Q: What does DFT (PBEsol) give for CuAsO4 in I-4?
A: The lowest Γ-point phonon frequency excluding acoustic modes (imaginary reported as negative) is 187.3 cm-1.

In experiments on MnV2TeO7 (P-1), the volume is 13.02 Å³/atom (295 K, diffraction).
Q: What does r2SCAN+U give for MnV2TeO7 in P-1?
A: The mean atomic volume is 13.1 Å3/atom.

Task: estimate the r2SCAN meta-GGA result for Pd6Sn2Ge in P-62m.
Answer: interband part of Im ε(ω) at a photon energy of 0.5 eV 28, interband part of Im ε(ω) at a photon energy of 0.75 eV 16, interband part of Im ε(ω) at a photon energy of 1 eV 16, interband part of Im ε(ω) at a photon energy of 1.25 eV 20, interband part of Im ε(ω) at a photon energy of 1.5 eV 22 and interband part of Im ε(ω) at a photon energy of 2 eV 27

Task: estimate the r2SCAN meta-GGA result for antiperovskite Ti3TlC.
Answer: intensity reflection coefficient at 450 nm 62 %, intensity reflection coefficient at 550 nm 51 %, intensity reflection coefficient at 633 nm 48 % and intensity reflection coefficient at 650 nm 47 %

Q: What does r2SCAN+rVV10 give for Na2TaNbTe4 in P-6m2?
A: The electron effective mass in the ab plane is 0.69 m_e and the me*[001] is 0.38 m_e.

Task: estimate the r2SCAN meta-GGA result for AuZn2Ga8 in C2/m.
Answer: mean atomic volume 18.6 Å3/atom

Task: estimate the r2SCAN+rVV10 result for AgPd2AuF8 in P-1.
Answer: C44 28.4 GPa, C55 24.9 GPa, C66 26.0 GPa, C14 0.9 GPa, C15 -18.3 GPa and C16 3.7 GPa

Q: What does r2SCAN meta-GGA give for Ag3Zn7Al2 in P2/m?
A: The silver 4d density of states at the Fermi energy per eV per silver atom is 0.040, the zinc 3d density of states at the Fermi energy per eV per zinc atom is 0.006 and the aluminum 3p density of states at the Fermi energy per eV per aluminum atom is 0.31.

Q: What does r2SCAN meta-GGA give for KCrHfS4 in P2/m?
A: The absolute value of the spin moment μS at the Cr site (SOC included) is 2.78 Bohr magnetons.

Q: What does r2SCAN meta-GGA give for Hf6Fe5Co in Immm?
A: The hafnium 5d density of states at the Fermi energy per eV per hafnium atom is 0.26, the iron 3d density of states at the Fermi energy per eV per iron atom is 0.27 and the cobalt 3d density of states at the Fermi energy per eV per cobalt atom is 0.17.

Q: What does r2SCAN meta-GGA give for PdHf2S4 in C2/m?
A: The elastic shear modulus is 28 GPa and the Young's modulus is 75 GPa.

Task: estimate the r2SCAN+rVV10 result for TlIn2F7 in Immm.
Answer: enthalpy of formation -2.69 eV atom⁻¹

Task: estimate the r2SCAN meta-GGA result for Ag4InGaO8 in I-4.
Answer: mean atomic volume 11.7 Å3/atom

Task: estimate the r2SCAN meta-GGA result for Ir-193 Moessbauer spectrometry of Hf3NiIr2Ga2Al in Amm2.
Answer: Ir IS vs. Ir metal 1.37 mm/s

Task: estimate the HSE06 hybrid DFT result for CsH2N in Cm (+2% biaxial strain in the (100) plane, other dimensions held).
Answer: lowest Γ-point phonon frequency excluding acoustic modes (imaginary reported as negative) 37.38 cm-1

Task: estimate the r2SCAN+rVV10 result for Bi2Te2Cl in C2/m.
Answer: closest Bi–Te contact distance 2.97 Å and closest Bi–Cl contact distance 3.06 Å

Task: estimate the r2SCAN+rVV10 result for NaSn4S8 in C2/m.
Answer: ρ 3.92 g/cm3, decomposition energy ΔEd (compound minus competing phases) 36 meV atom⁻¹, E_coh 3.66 eV atom⁻¹ and DOS(EF) 0.24 per eV per atom

Q: What does DFT (PBEsol) give for TiIrCo2 in P4/mmm?
A: The enthalpy of formation is -0.46 eV atom⁻¹.

Task: estimate the r2SCAN meta-GGA result for BeGaAlSe4 in I-4 (at a temperature of 300 K).
Answer: upper cut-off frequency enclosing 50% of the integrated spectral thermal conductivity κ(ω) 47 cm-1 and upper cut-off frequency enclosing 90% of the integrated spectral thermal conductivity κ(ω) 105 cm-1

Task: estimate the r2SCAN+rVV10 with HSE06 band edges result for monolayer MgCl2 stacked on monolayer WS2 (remark: this method failed a lab check: barrier for holes).
Answer: ΔEv (WS2 relative to MgCl2) 3.35 eV

Q: What does r2SCAN meta-GGA give for a ZrVAl(101) slab in Imma (VAl2-terminated, with Zr beneath)?
A: The work function φ is 4.47 eV.

Task: estimate the r2SCAN+rVV10 result for a cubic LaS(100)/cubic PbSe(100) junction.
Answer: smallest cross-interface atomic separation 3.06 Å

Q: What does HSE06 hybrid DFT give for substitutional C on the N site (CN) in a-Al0.4286O0.4286N0.1429 (avg. over sites) (remark: this method missed its lab check in oxides; a learned potential made the glass; only 3 of 6 sites gave a value)?
A: The vertical level position in the gap measured from EV, charge change 0 to +1 is -0.33 eV and the EC − Et, vertical transition 0 → +1 is 4.71 eV.

Task: estimate the r2SCAN with HSE06 band edges result for interstitial Cd in MgCdO2 in R-3m (in the growth that favours it most) (remark: further charges may be stable).
Answer: formation energy (EF = Eg/2) 4.82 eV

Task: estimate the r2SCAN+rVV10 result for SrLaAgSe3 in Cmcm.
Answer: energy above the ground-state hull 19 meV atom⁻¹, E_coh 4.71 eV atom⁻¹ and ρ 5.81 g/cm3

Q: What does r2SCAN meta-GGA give for FeSb2 in Pnnm?
A: The Fe 3d electron count per atom (filled states) is 6.9, the barycentre of the filled part of the Fe 3d band referenced to the Fermi energy is -2.07 eV, the Sb 5s electron count per atom (filled states) is 1.7, the barycentre of the filled part of the Sb 5s band referenced to the Fermi energy is -9.37 eV, the Sb 5p electron count per atom (filled states) is 3.4 and the barycentre of the filled part of the Sb 5p band referenced to the Fermi energy is -3.15 eV.

Q: What does r2SCAN+rVV10 give for a hexagonal Tb(10-10)/HfO2(010) [Pbca] junction (remark: this method failed a lab check: work of separation)?
A: The W_sep is 2.37 J m⁻².

Task: estimate the r2SCAN+rVV10 result for MnSn2SbSe5 in Cmc2_1.
Answer: average electron effective mass 0.47 m_e

Task: estimate the r2SCAN meta-GGA result for SiO2 in P6222 (-1.6% uniaxial strain along [0001]) (remark: doubtful).
Answer: harmonic average of the effective mass of holes over crystal directions 2.404 m_e

Q: What does r2SCAN meta-GGA give for YNi3Be2 in P6/mmm?
A: The Y 4d electron count per atom (filled states) is 2.1, the barycentre of the filled part of the Y 4d band referenced to the Fermi energy is -2.69 eV, the Ni 3d electron count per atom (filled states) is 8.8 and the barycentre of the filled part of the Ni 3d band referenced to the Fermi energy is -2.18 eV.

Q: What does r2SCAN meta-GGA give for Ta3W3Re2C5N3 in Pmm2?
A: The incompressibility is 394 GPa.

Q: What does r2SCAN meta-GGA give for Ag4CdSn in Amm2?
A: The incompressibility is 85 GPa.